* Ba3Mo2O8 (space group C2): r²SCAN+U and HSE06 C46 -11.7 GPa
* B1 LaSb: HSE06 with spin–orbit coupling thermoelectric power of the undoped crystal at 300 K -11 uV/K, thermoelectric power of the undoped crystal at 600 K -20 uV/K, thermoelectric power of the undoped crystal at 900 K -25 uV/K
* BaSr₂O₃ (space group P3̄m1), chlorine atom occupying an oxygen lattice site, 1b (0, 0, 0.5): r²SCAN with HSE06 band edges (remark: further charges may be stable) trap level Et − Ev (+/0) 4.14 eV, donor ionization energy (+/0) 0.01 eV
* Ge₃Pb₅ (space group Fmm2): WC (remark: doubtful: it includes the strain energy of another functional's geometry) heat of formation 0.3 eV per atom
* amorphous B₆₆C₃₄ (2.868 g/cc): r²SCAN+rVV10 (remark: a learned potential made the glass) elastic modulus (E) 506.404 GPa, average atomic coordination 5.130, mean bond distance 1.678 Å, E_form 0.368 eV per atom, pressure (−Tr(σ)/3) 18.837 GPa
* RbCaH3 (space group Pm-3m): r²SCAN pressure coefficient of the band gap dE_g/dP -26.5 meV/GPa, computed band-gap deformation potential dE_g/d ln V 0.68 eV, computed volume deformation potential of the minimum direct band gap 0.68 eV, bulk modulus −V(∂P/∂V) 25.8 GPa
* LiAsO₂ (space group P4/nmm): MACE-MPA-0+D3(BJ) (machine-learned potential) wavenumber of the lowest-lying optical phonon at the Brillouin zone centre (negative if imaginary) -387.8 cm^-1
* InGa₃P₃Sb (space group R3m), fixed InAl₃P₃Sb cell: PBEsol wavenumber of the lowest-lying optical phonon at the Brillouin zone centre (negative if imaginary) 42.41 cm^-1
* EuCd2P2 (space group P-3m1): optB86b-vdW net spin moment 1.4 Bohr magnetons per atom [measured: saturation moment per atom 1.38 μB (trigonal CaAl2Si2-type, 1.8 K, magnetometry)]
* TiMoSiGe (space group Pmm2): PET-OMAD-S (machine-learned potential) B0 144 GPa
* LaBiOSe₂ (space group R3̄m): r²SCAN+rVV10 net spin moment 0.0 Bohr magnetons per atom
* Sr₃Pd₄Zn₄ (space group Immm): r²SCAN first-neighbor distance r(Pd–Zn) 2.50 Å, first-neighbor distance r(Sr–Pd) 3.30 Å
* VRh/diamond(110) stack: r²SCAN with HSE06 band edges (remark: this method failed its lab check) n-type Schottky barrier 4.30 eV, p-type Schottky barrier 0.99 eV
* K3TlCr2O8 (space group P-3m1): r²SCAN computed minimum direct band gap with spin-orbit coupling 2.69 eV
* ordered Sb₂Te₁.₅Se₁.₅ (space group Cm), positive charge carriers (holes): r²SCAN with spin–orbit coupling (remark: The undoped crystal's own electrons and holes change the coefficient by 10 μV/K or more up to 10¹⁸ per cm³ at 300 K, up to 10¹⁹ at 600 K and up to 10²⁰ at 900 K, and the second set's often at heavier doping and lower temperature too. Those values hang on the gap, and on giving electrons and holes the same relaxation time. r2SCAN usually makes a gap too narrow. HSE06 gives these bands a gap of 0.06 eV) absolute Seebeck coefficient S(T = 300 K) at doping level N = 1e+18 cm⁻³ 95 uV/K, absolute Seebeck coefficient S(T = 300 K) at doping level N = 1e+19 cm⁻³ 111 uV/K, absolute Seebeck coefficient S(T = 300 K) at doping level N = 1e+20 cm⁻³ 120 uV/K, absolute Seebeck coefficient S(T = 300 K) at doping level N = 1e+21 cm⁻³ 27 uV/K
* NaYbSe₂ (space group R3̄m): r²SCAN wavelength at the reflectance minimum 650 nm, reflectance at the dip 9 %
* hexagonal Ti₂AlC(0001)/rhombohedral NaNO₃(112̄0) junction: r²SCAN+rVV10 shortest distance across the interface 1.96 Å, interface dipole potential 0.37 eV
* Sc2TaPd9 (space group P4/mmm): r²SCAN absolute value of eQV_zz/h at the tantalum nucleus 313 MHz, maximum tantalum nuclear quadrupole resonance (NQR) frequency 67.2 MHz
* AuSbTe₄ (space group C2/m): r²SCAN+rVV10 B0 31 GPa
* La3CuSiS7 (space group P63), Pr on La's site, in the growth that favours it most: r²SCAN with HSE06 band edges formation energy (EF = Eg/2) 0.00 eV
* CaPdGe (space group Pnma): r²SCAN volume-normalized absorption cross section of a small nanosphere in water (400–700 nm) 26 μm²/μm³, volume-normalized absorption cross section of a small nanosphere in water (700–1350 nm) 6.2 μm²/μm³
* InGaO₃ (space group R3̄): r²SCAN In c-axis RMS displacement at 298 K 0.066 Å, u_rms of In perpendicular to c at 298 K 0.062 Å, Ga c-axis RMS displacement at 298 K 0.066 Å, u_rms of Ga perpendicular to c at 298 K 0.061 Å, O c-axis RMS displacement at 298 K 0.075 Å, u_rms of O perpendicular to c at 298 K 0.069 Å
* Sc2Ti3Zn2 (space group R3m): r²SCAN average volume of scandium atoms by Bader partitioning 12.4 Å3, average volume of titanium atoms by Bader partitioning 17.8 Å3, average volume of zinc atoms by Bader partitioning 23.8 Å3
* amorphous Sb₄₅Ge₂₅Te₁₆Se₁₄: r²SCAN+rVV10 (remark: a learned potential made the glass; this method failed its lab check; its conductivities tend to be low) kAF (T = 300 K) 0.160 W/m-K, Dth at 300 K 0.122 mm²/s